We ran r2SCAN+rVV10 on CrP2N5 in P-1 (remark: the magnetic order is undecided) and found that its net magnetic moment μ is 0.17 Bohr magnetons per atom. When Sc5GaSi2 in I4/mcm is calculated with r2SCAN, the principal component of the electric field gradient at the gallium site is 0.84 ×10²¹ V/m², the EFG asymmetry (Ga) is 0.00, the abs(CQ) for Ga is 3.47 MHz, the highest zero-field quadrupole resonance frequency of the Ga nuclei is 1.74 MHz, the principal component of the electric field gradient at the silicon site is 2.58 ×10²¹ V/m² and the EFG asymmetry (Si) is 0.33. When Mn2Pd4AlSn in R-3m is calculated with r2SCAN, the real part of the relative permittivity at 633 nm is -5.2 and the imaginary part of the relative permittivity at 633 nm is 7.6. We ran r2SCAN on U3Si2 in P4/mbm and found that its U 6d partial density of states at the Fermi level per eV per U atom is 0.61, its U 5f partial density of states at the Fermi level per eV per U atom is 1.15 and its Si 3p partial density of states at the Fermi level per eV per Si atom is 0.19. When ThPd2Ge2 in I4/mmm is calculated with r2SCAN, the electron–phonon coupling constant λ is 0.49, the proportion of the total e-ph coupling strength λ carried by the three lowest-lying branches is 41 %, the superconducting critical temperature Tc is 0.71 K, the anisotropic Tc is 0.87 K, the McMillan superconducting critical temperature is 0.81 K and the superconducting transition temperature from the Allen–Dynes formula is 0.82 K. We ran r2SCAN on ordered ScSe0.2S0.8 in R-3m and found that its bulk modulus B0 is 102 GPa. When Sc6Ru5Al in Immm is calculated with r2SCAN, the Im ε_inter at ħω = 3 eV is 14 and the Im ε_inter at ħω = 5 eV is 11. When AgGa in Pnma is calculated with r2SCAN, the modulus of rigidity (G) is 26.3 GPa, the modulus of elasticity in tension is 71.5 GPa, the Poisson's coefficient ν is 0.36, the volumetric mass density is 8.45 g/cm3, the hydrostatic bulk modulus is 84.9 GPa and the A^U is 1.6. When the ordered Hg0.75Cd0.25Te (110) surface in P-43m is calculated with the study of adsorption in HSE06+D4 (starting from r2SCAN+rVV10's structures), the HSE06-D4 Ead of O is 2.24 eV. We ran PBEsol+DMFT on CaLaFe4Si4 in P4/mmm and found that its largest screened d-shell local moment in the paramagnetic phase is 0.355 μ_B, its largest instantaneous d-electron local moment is 1.718 μ_B and its mass enhancement m*/m is 1.428. When 1T-HfSe2 in P-3m1 (+0.8% uniaxial strain along [1-100]) is calculated with DD-PBE0, the computed Eg is 1.02 eV. Measurements on unstrained HfSe2 (P-3m1) find a band gap of 1.1 eV. We ran PET-OMat-S (machine-learned potential) on LiCo2Ge in I4/mmm and found that its volume is 11.0 A^3/atom. As measured, LiCo2Ge (Fm-3m) has a volume of 11.41 Å³/atom (diffraction). We ran DD-RSH-CAM on a carbon dopant on an arsenic site in BeSiAsP in Cc and found that its (0/-) defect level above the top of the valence band is 0.05 eV and its (0/-) defect level below the bottom of the conduction band is 1.71 eV. We ran r2SCAN on the Mg4Hg3Sn (112) surface in P4/mmm and found that its γ_surf is 0.61 J/m^2. We ran r2SCAN on Sr2CeThN4 in P2/m and found that its conduction-band density-of-states effective mass is 7.2 m_0, its 300 K effective density of conduction-band states NC is 4.9e+20 cm⁻³, its spacing of the two lowest CBs is 0.04 eV, its effective mass of a hole (m*h) is 1.1 m_0, its valence-band density-of-states effective mass is 1.3 m_0 and its valence band effective density of states Nv at 300 K is 3.8e+19 cm⁻³. When amorphous 94.2SiO2·5.8B2O3 is calculated with r2SCAN (remark: a learned potential made the glass), the static relative permittivity is 3.633. We ran r2SCAN+rVV10 on amorphous Ge8Sb2Te11 (remark: a learned potential made the glass; this method failed its lab check; its conductivities tend to be low) and found that its vibrational thermal conductivity at 100 K in the Allen–Feldman model is 0.158 W m⁻¹ K⁻¹, its vibrational thermal conductivity at 150 K in the Allen–Feldman model is 0.165 W m⁻¹ K⁻¹, its vibrational thermal conductivity at 200 K in the Allen–Feldman model is 0.167 W m⁻¹ K⁻¹, its vibrational thermal conductivity at 250 K in the Allen–Feldman model is 0.169 W m⁻¹ K⁻¹, its vibrational thermal conductivity at 400 K in the Allen–Feldman model is 0.170 W m⁻¹ K⁻¹ and its vibrational thermal conductivity at 500 K in the Allen–Feldman model is 0.170 W m⁻¹ K⁻¹. When La6CoRh2 in P21/c is calculated with r2SCAN, the n(Rh 4d) per atom summed over filled states is 8.3 and the Rh 4d-band center vs. EF (occupied states) is -2.57 eV. We ran r2SCAN+U on TlCaPuBr6 in P-31c and found that its energy above the ground-state hull is 17 meV/atom and its volumetric mass density is 4.67 g/cm3. We ran r2SCAN+rVV10 on Sr5Bi2Te2 in R3 and found that its volumetric mass density is 5.50 g/cm3, its energy above the convex hull of competing phases is 84 meV/atom and its cohesive energy is 3.67 eV per atom. When CsNa2As in R3m is calculated with PBEsol, the lowest optical-branch frequency at the BZ center (negative for an imaginary mode) is 40.66 cm^-1. When RbSm2CuS4 in Cmcm is calculated with r2SCAN (remark: 4f levels left out), the bandgap pressure coefficient αP is -41.7 meV/GPa, the computed volume deformation potential of the band gap aV is 2.31 eV, the computed logarithmic volume derivative of the minimum direct bandgap is 1.86 eV and the hydrostatic bulk modulus is 55.3 GPa. When LaRu3IrSb12 in R-3 is calculated with r2SCAN, the modulus of rigidity (G) is 69 GPa and the modulus of elasticity in tension is 170 GPa. We ran PET-OMat-S (machine-learned potential) on Ir3Ni2 in I4/mmm and found that its bulk modulus B0 is 273 GPa.